| Formula | Space group | System | Theory | Remark | Result | experiment |
|---|---|---|---|---|---|---|
| orthorhombic N₂TiV | Pmmn, No. 59 | - | r2SCAN meta-GGA | - | modulus of rigidity 188 GPa; Young's modulus E 460 GPa | - |
| La3Mn4Si4 | I-43m | - | r2SCAN meta-GGA | - | 5d-projected electron count per La site in the occupied bands 2.2; occupied La 5d band center relative to the Fermi level -2.49 eV; 4f-projected electron count per La site in the occupied bands 0.2; occupied La 4f band center relative to the Fermi level -1.54 eV; 3d-projected electron count per Mn site in the occupied bands 5.7; occupied Mn 3d band center relative to the Fermi level -2.61 eV | - |
| AcUHfO6 | P-31c | - | r2SCAN+U | - | me* (DOS) 11 mₑ; CB effective density of states at 300 K 9.7e+20 cm^-3; E(next same-spin CB) − E(lowest CB) 0.00 eV; energy distance to the bottom of the conduction band of opposite spin 0.28 eV; valence band DOS mass 25 mₑ; VB effective density of states at 300 K 3.2e+21 cm^-3 | - |
| ScMn2Ga4 | I4/mmm | - | r2SCAN meta-GGA | - | compression modulus 74 GPa | - |
| rhombohedral Mg₃MnNi₈ | R3m, No. 160 | (011̄2) face | r2SCAN meta-GGA | - | E_surf 1.89 J m-2 | - |
| orthorhombic CrS₄SnZn | Imma, No. 74 | - | r2SCAN meta-GGA | - | modulus of rigidity 32.3 GPa; Young's modulus E 84.8 GPa; Poisson's ratio (μ) 0.31; density ρ 4.33 g/cm3; hydrostatic bulk modulus 75.6 GPa; universal elastic anisotropy (AU) 0.47 | - |
| tetragonal La₂Rh₄Si₃Ti | P4̄m2, No. 115 | - | r2SCAN meta-GGA | - | modulus of rigidity 53.4 GPa; Young's modulus E 143 GPa; Poisson's ratio (μ) 0.34; density ρ 7.62 g/cm3; hydrostatic bulk modulus 146 GPa; universal elastic anisotropy (AU) 0.15 | - |
| tetragonal AgGaGeO₄ | I4̄, No. 82 | - | r2SCAN meta-GGA | - | highest phonon frequency ω_max 861 cm-1; highest zone-center longitudinal optical phonon frequency 851 cm-1; DOS-weighted average phonon frequency ωav 355 cm-1; Debye temperature from the mean phonon frequency 681 K; widest gap in the phonon density of states 201 cm-1; vibrational zero-point energy 66.0 meV per atom | - |
| CdCN2 | R-3m | +0.5% biaxial strain in the (0001) plane | r2SCAN meta-GGA | - | volume per atom 13.3 Å^3/atom | unstrained CdCN2 (R-3m): volume 13.10 Å³/atom (diffraction) |
| orthorhombic As₂BaMnNi | F222, No. 22 | - | DFT (PBEsol) | - | net magnetic moment μ 0.57 Bohr magnetons per atom | - |
| tetragonal Ag₂AlGaO₄ | I4̄, No. 82 | - | HSE06 hybrid DFT | - | electronic contribution to the dielectric constant 3.75; refractive index 1.94; birefringence Δn 0.030; R (below Eg) 0.102; electronic dipole polarizability 11.9 Å³ per formula unit | - |
| monoclinic Ag₃AlSn₂Sr₆ | C2, No. 5 | +2% strain applied along the [001] axis | DFT (PBEsol) | - | cell length a 10.62 Å; unit-cell parameter b 11.88 Å; unit-cell edge length c 6.631 Å; density ρ 4.790 g/cm3; mean nearest-neighbour distance 3.031 Å; minimum distance from Ag to its nearest neighbors 2.682 Å | - |
| Ba2Ge | Pnma | - | r2SCAN meta-GGA | - | distance to the convex hull 0.0 meV per atom; cohesive energy 3.29 eV atom⁻¹; density ρ 4.92 g/cm3 | - |
| Sr2CaAl | P4mm | - | r2SCAN meta-GGA | - | DOS near EF (about ±0.2 eV) 0.860 states/eV per atom; Fermi velocity averaged over the Fermi surface 3.986 10⁵ m/s; ħω_p (directional average) 3.598 eV; in-plane Drude plasma frequency 3.421 eV; intraband plasma frequency ωp (E ∥ c) 3.926 eV; direction-averaged resistivity scaling figure of merit (ρ0λ) 18.57 10⁻¹⁶ Ω m² | - |
| trigonal Cu₂Ga₉Ir₄ | P31m, No. 157 | - | r2SCAN meta-GGA | - | net magnetic moment μ 0.00 Bohr magnetons per atom | - |
| I41/amd TiO2(101) on Fm-3m PbSe(110) | - | - | r2SCAN+rVV10 | - | W_sep 0.40 J m-2; shortest interatomic distance across the interface 2.53 Å; interfacial dipole energy 0.53 eV | - |
| baddeleyite (O₂Zr) | - | complex formed by a substitutional chlorine impurity at the oxygen site and the oxygen self-interstitial | r2SCAN meta-GGA | Cl_O–O_i(+3) has rearranged away from the named sites | charge-state transition level (+1/+3) referenced to the VBM 0.41 eV | - |
| rhombohedral CdMgO₂ | R3̄m, No. 166 | - | PET-OMAD-S (machine-learned potential) | - | compression modulus 144 GPa | - |
| CdHCl3 | P21/m | - | HSE06 hybrid DFT | - | computed band-gap energy 5.05 eV | - |
| hexagonal BaCa₂In₆O₁₂ | P6̄, No. 174 | - | r2SCAN meta-GGA | - | enthalpy of formation -2.24 eV atom⁻¹ | - |
| tetragonal Ge₃Sn | P4̄m2, No. 115 | - | HSE06 hybrid DFT | - | computed energy gap including spin-orbit interaction 0.00 eV | - |
| tetragonal AgBHg₂Se₄ | I4̄, No. 82 | holes | r2SCAN with spin–orbit coupling | The undoped crystal's own electrons and holes change the coefficient by 10 μV/K or more up to 10¹⁸ per cm³ at 300 K, up to 10¹⁹ at 600 K and up to 10²⁰ at 900 K, and the second set's often at heavier doping and lower temperature too. Those values, of which some even have their sign reversed, hang on the gap, and on giving electrons and holes the same relaxation time. r2SCAN usually makes a gap too narrow. HSE06 gives these bands a gap of 0.59 eV | Seebeck coefficient S at T = 900 K and doping concentration 1e+18 cm⁻³ -78 uV/K; Seebeck coefficient S at T = 900 K and doping concentration 1e+19 cm⁻³ -16 uV/K; Seebeck coefficient S at T = 900 K and doping concentration 1e+20 cm⁻³ 278 uV/K; Seebeck coefficient S at T = 900 K and doping concentration 1e+21 cm⁻³ 170 uV/K | - |
| tetragonal Al₂Ru | P4/mmm, No. 123 | - | rSCAN | - | computed band-gap energy 0.00 eV | Al2Ru (Fddd): band gap 0.3 eV (polycrystal, 95% dense, Arrhenius fit of resistivity above 500 K) |
| triclinic AlLi₂O₄V | P1̄, No. 2 | - | r2SCAN+U | - | 3p-projected electron count per Al site in the occupied bands 0.6; aluminum 3p band centre (filled states only, valence band top at zero) -5.69 eV; 3d-projected electron count per V site in the occupied bands 3.2; vanadium 3d band centre (filled states only, valence band top at zero) -2.38 eV; 2p-projected electron count per O site in the occupied bands 5.2; oxygen 2p band centre (filled states only, valence band top at zero) -4.28 eV | - |
| rhombohedral NdRbS₂ | R3̄m, No. 166 | - | HSE06 hybrid DFT | - | max. atomic spin moment ms 2.834 μ_B | - |
| monoclinic BaGaSr₃ | C2/m, No. 12 | - | r2SCAN meta-GGA | - | nearest-neighbour bond length d(Sr–Ga) 3.28 Å; nearest-neighbour bond length d(Ba–Ga) 3.77 Å | - |
| tetragonal MgPRb | P4/nmm, No. 129 | - | r2SCAN+rVV10 | - | me* (DOS) 0.45 mₑ; CB effective density of states at 300 K 7.7e+18 cm^-3; energy of the next conduction band above the lowest one 0.00 eV; hole effective mass 0.94 mₑ; valence band DOS mass 2.4 mₑ; VB effective density of states at 300 K 9.6e+19 cm^-3 | - |
| orthorhombic In₂Se₄Yb | Cccm, No. 66 | - | r2SCAN+rVV10 | - | phonon free energy Fph(50 K) 21 meV per atom; phonon free energy Fph(100 K) 14 meV per atom; phonon free energy Fph(200 K) -14 meV per atom; phonon free energy Fph(298 K) -54 meV per atom; phonon free energy Fph(600 K) -218 meV per atom; phonon free energy Fph(1000 K) -496 meV per atom | - |
| Hf2SnS4Se2 | P-3m1 | - | HSE06+D3(BJ) | doubtful: it includes the strain energy of another functional's geometry | enthalpy of formation -1.37 eV atom⁻¹ | - |
| Li4TaO4 | I4/m | - | r2SCAN meta-GGA | - | computed band-gap energy 0.00 eV | - |
| Sr2Ir3PdSb4 | P-4m2 | - | r2SCAN meta-GGA | - | 5d-projected electron count per Ir site in the occupied bands 8.3; occupied Ir 5d band center relative to the Fermi level -2.73 eV; 4d-projected electron count per Pd site in the occupied bands 9.4; occupied Pd 4d band center relative to the Fermi level -3.37 eV; 5s-projected electron count per Sb site in the occupied bands 1.6; occupied Sb 5s band center relative to the Fermi level -10.21 eV | - |
| trigonal Al₃B₂InP₆ | P3m1, No. 156 | - | HSE06 hybrid DFT | - | computed band-gap energy 0.32 eV | - |